{"formula": "AmLa₆O₁₂", "sg": "R-3, #148", "xc": "DFT-HSE06", "calculated smallest direct band-gap energy Eg,dir [eV]": 1.99}
{"formula": "RuEu₂LiO₆", "sg": "P2₁/c, #14", "xc": "DFT-r2SCAN", "calculated smallest direct band-gap energy Eg,dir [eV]": 0.18}
{"formula": "Na₄GeO₃", "sg": "Cc, #9", "xc": "DFT-HSE06", "calculated smallest direct band-gap energy Eg,dir [eV]": 2.94, "calculated Eg (with SOC) [eV]": 2.76}
{"formula": "alpha-CrF4", "sg": "P42/mnm", "xc": "GW (G0W0@r2SCAN)", "calculated smallest direct band-gap energy Eg,dir [eV]": 3.86, "calculated Eg (with SOC) [eV]": 3.85, "quasiparticle weight at the valence band maximum": 0.72, "QP weight at the CBM": 0.71}
{"formula": "Bi₂AuRb₅", "sg": "R-3m, #166", "xc": "DFT-HSE06", "calculated smallest direct band-gap energy Eg,dir [eV]": 1.08, "calculated Eg (with SOC) [eV]": 0.42, "calculated min. direct gap (incl. SOC) [eV]": 0.65}
{"formula": "TiPt₂O₆", "sg": "P-31m, #162", "xc": "r2SCAN+U", "calculated smallest direct band-gap energy Eg,dir [eV]": 1.26}
{"formula": "BiScV2O8", "sg": "P-3m1", "xc": "DFT-HSE06", "calculated smallest direct band-gap energy Eg,dir [eV]": 4.25, "calculated Eg (with SOC) [eV]": 3.37, "calculated min. direct gap (incl. SOC) [eV]": 3.62}
{"formula": "CsKSnSe2S", "sg": "C2/m", "xc": "DFT-HSE06", "calculated smallest direct band-gap energy Eg,dir [eV]": 2.95, "calculated Eg (with SOC) [eV]": 2.80, "calculated min. direct gap (incl. SOC) [eV]": 2.95}
{"formula": "IrSb₂", "sg": "P2₁/c, #14", "xc": "GW (G0W0@r2SCAN)", "calculated smallest direct band-gap energy Eg,dir [eV]": 1.04, "quasiparticle weight at the valence band maximum": 0.78, "QP weight at the CBM": 0.77, "calculated Eg (with SOC) [eV]": 0.85, "calculated min. direct gap (incl. SOC) [eV]": 1.05, "experimental value": "band gap 0.98 eV (polycrystal, from high-temperature transport measurements)"}
{"formula": "CsMnI3", "sg": "P63/mmc", "xc": "DFT-HSE06", "calculated smallest direct band-gap energy Eg,dir [eV]": 3.89, "calculated Eg (with SOC) [eV]": 3.69}
{"formula": "TiNb2MoO10", "sg": "P2/m", "xc": "rev-vdW-DF2", "calculated smallest direct band-gap energy Eg,dir [eV]": 1.87}
{"formula": "ScV2O6", "sg": "Cm", "xc": "DFT-HSE06", "calculated smallest direct band-gap energy Eg,dir [eV]": 2.05}
{"formula": "ordered MgTe₀.₇₅Se₀.₂₅", "sg": "Pm-3m, #221", "xc": "DFT-HSE06", "calculated smallest direct band-gap energy Eg,dir [eV]": 1.07}
{"formula": "Cs2AgCo3F12", "sg": "C2/m", "xc": "DFT-HSE06", "calculated smallest direct band-gap energy Eg,dir [eV]": 2.14}
{"formula": "Tl₅AsS₄Cl₂", "sg": "Amm2, #38", "xc": "DFT-HSE06", "calculated smallest direct band-gap energy Eg,dir [eV]": 2.07, "calculated Eg (with SOC) [eV]": 1.82, "calculated min. direct gap (incl. SOC) [eV]": 1.97}
{"formula": "C₁₄H₁₅N₃OS", "sg": "P2₁, #4", "xc": "DFT-HSE06", "calculated smallest direct band-gap energy Eg,dir [eV]": 3.72, "calculated Eg (with SOC) [eV]": 3.70}
{"formula": "GaIn₂F₅", "sg": "I4mm, #107", "xc": "DFT-HSE06", "calculated smallest direct band-gap energy Eg,dir [eV]": 3.50, "calculated Eg (with SOC) [eV]": 3.34}
{"formula": "SmNaP₂S₆", "sg": "P2₁/c, #14", "case": "on the r2SCAN structure", "xc": "CAM-B3LYP", "remark": "4f levels left out", "calculated smallest direct band-gap energy Eg,dir [eV]": 6.80}
{"formula": "ordered CdTe₀.₈S₀.₂", "sg": "R3m, #160", "xc": "DFT-HSE06", "calculated smallest direct band-gap energy Eg,dir [eV]": 1.11, "calculated Eg (with SOC) [eV]": 0.81}
{"formula": "CuV₃P₄O₁₆", "sg": "Pm, #6", "xc": "DFT-HSE06", "calculated smallest direct band-gap energy Eg,dir [eV]": 1.80}
{"formula": "Zn3Se2Cl2", "sg": "P-4m2", "xc": "DFT-HSE06", "calculated smallest direct band-gap energy Eg,dir [eV]": 3.20, "volumetric mass density [g cm⁻³]": 3.86, "E_hull (compound itself excluded from the hull) [meV per atom]": 20}
{"formula": "ScCuBaTe₂Se", "sg": "Cmcm, #63", "xc": "r2SCAN+rVV10", "calculated smallest direct band-gap energy Eg,dir [eV]": 0.89, "calculated Eg (with SOC) [eV]": 0.38}
{"formula": "GaSe₂", "sg": "P-1, #2", "xc": "DFT-HSE06", "calculated smallest direct band-gap energy Eg,dir [eV]": 1.73, "calculated Eg (with SOC) [eV]": 1.66}
{"formula": "orthorhombic Cu₂GeSe₃", "xc": "DFT-HSE06", "calculated smallest direct band-gap energy Eg,dir [eV]": 0.09, "experimental value": "band gap 0.8 eV (thermal gap)"}
{"formula": "NaKGeF₆", "sg": "Pnma, #62", "xc": "DFT-r2SCAN", "calculated smallest direct band-gap energy Eg,dir [eV]": 7.17}
{"formula": "SnBeSb₂", "sg": "I-42d, #122", "xc": "DFT-HSE06", "calculated smallest direct band-gap energy Eg,dir [eV]": 0.79, "calculated Eg (with SOC) [eV]": 0.33, "calculated min. direct gap (incl. SOC) [eV]": 0.55}
{"formula": "LiWF6", "sg": "P-1", "xc": "r2SCAN+U", "calculated smallest direct band-gap energy Eg,dir [eV]": 2.09, "calculated Eg (with SOC) [eV]": 1.90}
{"formula": "PdSe₄S₂Br₂", "sg": "P-1, #2", "xc": "DFT-HSE06", "calculated smallest direct band-gap energy Eg,dir [eV]": 1.77, "calculated Eg (with SOC) [eV]": 1.76}
{"formula": "In4Ga4GeSiTe8", "sg": "P-4", "xc": "DFT-HSE06", "calculated smallest direct band-gap energy Eg,dir [eV]": 1.63}
{"formula": "Rb3Sm2AcTe6", "sg": "C2/m", "xc": "DFT-HSE06", "remark": "4f levels left out", "calculated smallest direct band-gap energy Eg,dir [eV]": 2.60, "calculated Eg (with SOC) [eV]": 1.84, "calculated min. direct gap (incl. SOC) [eV]": 2.47}
{"formula": "Al₅O₃N₃", "sg": "Pmm2, #25", "xc": "DFT-HSE06", "calculated smallest direct band-gap energy Eg,dir [eV]": 5.18}
{"formula": "KYS₂O₈", "sg": "R-3, #148", "xc": "DFT-HSE06", "calculated smallest direct band-gap energy Eg,dir [eV]": 7.79, "calculated Eg (with SOC) [eV]": 7.68}